| compound | symmetry | case | method | remark | result | measured |
|---|---|---|---|---|---|---|
| CdPt₂ | Fd3̄m | - | r2SCAN+rVV10 | - | shear modulus 38 GPa; Young modulus 107 GPa | - |
| Co₅Zr₄Sc | P4/mmm | - | HSE06 hybrid DFT | - | calculated band-gap energy 0.00 eV | - |
| antiperovskite SnLa₃N | - | - | r2SCAN with the coupling to phonons | - | Sommerfeld constant γ from r2SCAN 11.88 mJ/(mol K²) | - |
| MnCs₂H₆ | P6₃mc | - | r2SCAN meta-GGA | - | energy above the convex hull 12 meV per atom; crystal binding energy relative to isolated atoms 2.28 eV atom⁻¹; density 3.20 g/cm3 | - |
| Sn₄PdAs₂ | C2/m | - | r2SCAN+rVV10 | - | absorption cross section per unit volume of a small sphere in water from 400 to 700 nm 13 μm²/μm³; absorption cross section per unit volume of a small sphere in water from 700 to 1350 nm 5.8 μm²/μm³ | - |
| GaCu₃Sc₄ | R3̄m | - | r2SCAN meta-GGA | - | electric field gradient (EFG) Vzz at gallium nuclei -0.79 ×10²¹ V/m²; EFG asymmetry parameter η at the Ga site 0.00; magnitude of the Ga quadrupole coupling constant 3.29 MHz; max. NQR freq. (Ga) 1.64 MHz | - |
| MnBa₂Se₃ | Pnma | at 300 K | r2SCAN+rVV10 | - | phonon frequency below which 50% of the heat is carried for a grain size of 100 nm 47 cm-1; phonon frequency below which 90% of the heat is carried for a grain size of 100 nm 100 cm-1 | - |
| La3CS2 | Fddd | (001) surface, ending in S over C | r2SCAN meta-GGA | - | E_vac − EF 2.12 eV | - |
| SnAu | Pnma | - | r2SCAN meta-GGA | - | electric field gradient (EFG) Vzz at tin nuclei -7.07 ×10²¹ V/m²; EFG asymmetry parameter η at the Sn site 0.78 | - |
| Nd₃NS₃ | Pnma | start: r²SCAN | GW (G0W0@r2SCAN) | 4f levels left out | calculated band-gap energy 2.46 eV | - |
| GaPdTiLi | F4̄3m | - | r2SCAN meta-GGA | - | atomic volume 14.1 Å^3/atom | - |
| ZnAgF₃ | Cmcm | - | r2SCAN meta-GGA | - | calculated minimum vertical gap between the valence and conduction bands 2.24 eV | - |
| paraguanajuatite (bismuth selenide) | - | - | r2SCAN+rVV10 | - | exfoliation energy 17.9 meV/Å^2; IP of the freestanding monolayer 6.208 eV; net magnetic moment per unit area of a freestanding monolayer 0 μB per nm²; calculated monolayer Eg,dir − Eg 0.35 eV; calculated band gap shift of the free-standing single layer relative to the bulk 0.59 eV | - |
| r-Al₂Ti | - | +1.5% biaxial strain in the (001) plane | EAM (force field) | - | ΔE vs. the undeformed cell 3.535 meV per atom; mean in-plane stress σ∥ (positive = tensile) 2.169 GPa | - |
| SrPo (strontium polonide) | Fm3̄m | - | HSE06+D3 | - | atomic volume 37.6 Å^3/atom | volume = 39.23 Å³/atom (diffraction) |
| CsIF₆ (cesium hexafluoroiodate(V)) | R3̄ | +2% biaxial strain in the (10-10) plane, other dimensions held | DFT-LDA | - | ΔE vs. the undeformed cell 2.373 meV per atom; mean in-plane stress σ∥ (positive = tensile) 1.091 GPa | - |
| cubic perovskite barium titanate(110) | - | outermost layer half a layer of O, subsurface BaTiO | r2SCAN meta-GGA | - | vertical relaxation of surface oxygen (negative towards the centre of the slab) -0.22 Å | - |
| BiTe (bismuth monotelluride) | P3̄m1 | at 300 K | r2SCAN+rVV10 | metallic, and in good metals electrons carry most of the heat; the lattice part leaves out scattering by electrons, so may be too high | lattice contribution to the thermal conductivity parallel to a 1.8 W/(m K); b-axis lattice thermal conductivity 1.8 W/(m K); c-axis lattice thermal conductivity 0.48 W/(m K) | - |
| Pt2TiSi | Cmcm | - | r2SCAN meta-GGA | - | real permittivity ε′ at 633 nm 11; ε″(633 nm) 27 | - |
| Ga₈PtZr₂ | P4/mmm | - | r2SCAN meta-GGA | metallic, and in good metals electrons carry most of the heat | bulk/shear modulus ratio 2.62; longitudinal sound velocity 4.51 km s⁻¹; S-wave velocity VS 2.27 km s⁻¹; average sound speed v_avg 2.54 km s⁻¹; Debye temperature 293 K; minimum phonon thermal conductivity 0.75 W/(m K) | - |
| InGaP₂(100) [zincblende (110)]/BaTe₂(112) heterojunction | - | - | r2SCAN+rVV10 with HSE06 band edges | - | valence band discontinuity ΔEv (positive if higher in InGaP₂) -0.60 eV; conduction band discontinuity ΔEc (positive if higher in InGaP₂) 0.10 eV | - |
| PdAgZn2 | P4/mmm | (110) surface, 8.0 Å film | DFT (PBEsol) | - | surface energy 1.30 J m-2 | - |
| CuTb₃SiSe₇ | P6₃ | Co_Cu center | r2SCAN with HSE06 band edges | - | ZPL (e⁻ capture at q = +1) 1.43 eV; relaxation energy E_rel (electron capture, initial charge +1) 0.31 eV; ⟨ħω⟩ (e⁻ capture, initial q = +1) 15 meV; lower bound on the electron–phonon coupling strength (Huang–Rhys S) for electron capture at defect charge +1 20.5; classical nonradiative multiphonon (NMP) barrier for electron capture in charge state +1 1.03 eV; photoluminescence peak energy for radiative recombination of a conduction-band electron with the defect in charge state +1 1.13 eV | - |
| Rh₅RuTa₆ | Immm | - | r2SCAN meta-GGA | - | absorption cross section per unit volume of a small sphere in water from 400 to 700 nm 10 μm²/μm³; absorption cross section per unit volume of a small sphere in water from 700 to 1350 nm 6.4 μm²/μm³ | - |